Computed values

triclinic C10H9ClN4S in P-1 by r²SCAN+rVV10 -> electron mass (at 15° from [110]) 2.9 m_e, electron mass (at 14° from [1−10]) 15 m_e, electron mass (at 3° from c) 31 m_e
orthorhombic In2AlAs3 in C2221 by GGA-PBEsol -> hole mass (harmonic mean over directions) 0.078 m_e, shear modulus (Hill average) 30.51 GPa, Young's modulus (Hill average) 78.42 GPa, Poisson's ratio (Hill average) 0.285, Vickers hardness (empirical estimate) 4.607 GPa
SrO2 in C2/c, at 10 GPa by PET-OMAD-S (machine-learned potential) -> volume 12.4 Å³ per atom [measured: SrO2 (I4/mmm) at ambient pressure: volume 13.76 Å³/atom (diffraction)]
orthorhombic Sr3SnH2 in Cmcm by r²SCAN+rVV10 -> hole mass (along a) 0.33 m_e, hole mass (along b) 1.5 m_e, hole mass (along c) 4.0 m_e
cubic Fe6Ga2B in Fm-3m, double counting: fixed, bands: pbesol, kelvin: 600 by PBEsol+DMFT at 600 K with a fixed double counting -> magnetic ions' share of the states at the poorer edge of the gap by DMFT, taken as 0 if there is no gap or a wide band sets it 0.00 %, mean lasting moment of the Fe atoms by DMFT 1.40 μB
tetragonal MgTiPt4Zn2 in P4/mmm by r²SCAN -> colour CIELAB (L*) 76, colour CIELAB (a*) 2, colour CIELAB (b*) -4, colour CIELAB (C*) 4
Cmcm ScGe(010) on Fm-3m GeTe(111) by r²SCAN+rVV10 with HSE06 band edges (remark: this method failed a lab check: a barrier's change between two metals on one substrate) -> electron barrier 0.17 eV, hole barrier 0.11 eV
Sc5S7 in C2/m by r²SCAN -> absorption of a small sphere in water (400 to 700 nm) 2.2 μm²/μm³, absorption of a small sphere in water (700 to 1350 nm) 6.6 μm²/μm³
orthorhombic Sc3Mn2IrSnGe2 in Amm2, +1.5% uniaxial strain parallel to [010] by GGA-PBEsol -> volume 17.1 Å³ per atom
rock-salt InAs, cadmium dopant on an indium site, on 1 of 16 sublattice sites by MACE-MPA-0 (machine-learned potential) -> substitution energy 0.31 eV
monoclinic La2Ni5Al5 in Pm by r²SCAN -> nearest neighbours (Ni–Al) 2.44 Å, nearest neighbours (Ni–Ni) 2.52 Å, nearest neighbours (La–Ni) 2.74 Å
TlCoFe2Br8 in P1 by r²SCAN+U+rVV10 shifted to the HSE06 gap -> calculated onset above band gap 0.24 eV, onset of direct absorption at 10 per μm 2.65 eV, direct absorption at 589 nm 0.32 per μm, efficiency of an ideal solar cell 0.5 μm thick by direct absorption 17.8 %
tetragonal CaCl2 by r²SCAN+rVV10 -> distance to the next valence band 0.23 eV
P4/mmm TiAl(110) on Pnma CaZrO3(010) by r²SCAN+rVV10 -> shortest distance across 1.96 Å, interface dipole 1.41 eV
Nb0.8Hf0.2O2.4 on top of 4H-SiC by dielectric-dependent PBE0 (remark: a learned potential made the glass) -> calculated insulator gap 5.139 eV
monoclinic Fe5O8 in C2/m, (100) surface, film 14.3 angstroms in thickness by r²SCAN -> net magnetic moment 1.38 μB per atom
rhombohedral K3TeO3F3 in R3 by r²SCAN -> formation energy -2.15 eV per atom
delafossite CuGaO2 in R-3m by r²SCAN -> volume 10.9 Å³ per atom [measured: volume 11.32 Å³/atom (diffraction)]
Ta5Rh in C2/m by r²SCAN -> calculated band gap 0.00 eV
cubic TiMo2Al in F-43m by r²SCAN -> interband ε2 (0.5 eV) 49, interband ε2 (0.75 eV) 19, interband ε2 (1 eV) 53, interband ε2 (1.25 eV) 52, interband ε2 (1.5 eV) 39, interband ε2 (2 eV) 22
orthorhombic Rb4Cl3F in Cmmm by r²SCAN + SOC -> r2SCAN gap with the coupling 5.37 eV
monoclinic C3H16As2N2O8 in C2/c by r²SCAN+rVV10 -> energy above hull 102 meV/atom, cohesive energy 3.95 eV/atom, density 2.32 g/cm³
K3BiS3 in P213 by r²SCAN+rVV10 shifted to the HSE06 gap -> onset of direct absorption at 10 per μm 3.46 eV, direct absorption at 589 nm 0.00 per μm, efficiency of an ideal solar cell 0.5 μm thick by direct absorption 1.6 %
monoclinic Fr2Nd2MgCdPo6 in P21/m by r²SCAN+rVV10 -> density 7.12 g/cm³, energy above competing phases 0 meV/atom